DFT results

DD-RSH-CAM gives Ba2BiTaO6 [R-3] (at 2 GPa) a calculated E_gap of 4.1 eV. Experiment gives Ba2BiTaO6 (R-3) a band gap of 3.2 eV (film, 40 nm, optical absorption).
HSE06 hybrid DFT predicts that zirconium at the yttrium position (Zr_Y) in tetragonal YAuO [P4/nmm, No. 129] (1 out of 8) has a substitution energy E_sub of 0.9 eV.
r2SCAN+rVV10 with HSE06 band edges gives the rhombohedral Ba3Nb2O8 (01-12)/trigonal La2O2Se (01-11) interface a valence band lineup (Ba3Nb2O8 measured from La2O2Se) of -2.72 eV and a conduction band lineup (Ba3Nb2O8 measured from La2O2Se) of 0.213 eV.
r2SCAN meta-GGA gives tetragonal RhSb2O6 [P42/mnm, No. 136] a nearest-neighbour Sb–O distance of 2.04 Å and a nearest-neighbour Rh–O distance of 2.06 Å.
r2SCAN+U predicts that trigonal CsV(SO4)2 [P-3, No. 147] (T = 600 K) has a median vg of heat-carrying phonons along the κ_max direction of 2.0 km s⁻¹ and a median relaxation time of heat-carrying phonons along the highest-κ direction of 0.77 ps.
DFT (PBEsol) predicts that trigonal RbZnInBr6 [P312, No. 149] has a lowest Γ-point phonon frequency excluding acoustic modes (imaginary reported as negative) of 42.69 cm^-1, a ⟨ε∞⟩ of 3.394, a directionally averaged long-wavelength refractive index of 1.842 and an optical birefringence (extraordinary minus ordinary) of -0.211.
r2SCAN meta-GGA predicts that Y3Ga2Ge3 [I4cm] has a DOS at EF of 0.41 per eV per atom.
r2SCAN+rVV10 gives a neutral N vacancy in C12H8CdN8S2 [P-1] (site 2i at 0.19 0.25 0.61, N-rich) a formation energy without structural relaxation of 8.38 eV and a ΔM_net of 1 Bohr magnetons.
HSE06+D3(BJ) gives triclinic CuPS4 [P-1, No. 2] (remark: doubtful) a conduction-band effective mass of 0.79 m0.
r2SCAN meta-GGA predicts that rhombohedral Au2Sb3 [R-3m, No. 166] has a CIELAB lightness L* of 94, a CIE a* of -1, a CIELAB b* of 0.00 and a CIELAB chroma of 1.
r2SCAN meta-GGA gives Ba3SrBiO6 [R-3] a root-mean-square displacement of Ba along one axis at 298 K of 0.095 Å, a root-mean-square displacement of Sr along one axis at 298 K of 0.091 Å, a root-mean-square displacement of Bi along one axis at 298 K of 0.077 Å and a root-mean-square displacement of O along one axis at 298 K of 0.117 Å.
r2SCAN+rVV10 gives a rutile IrO2 (100)/orthorhombic CaAg (001) stack an ideal work of separation of 4.09 J m⁻², a minimum interfacial distance of 2.15 Å and a junction contact potential of 3.11 eV.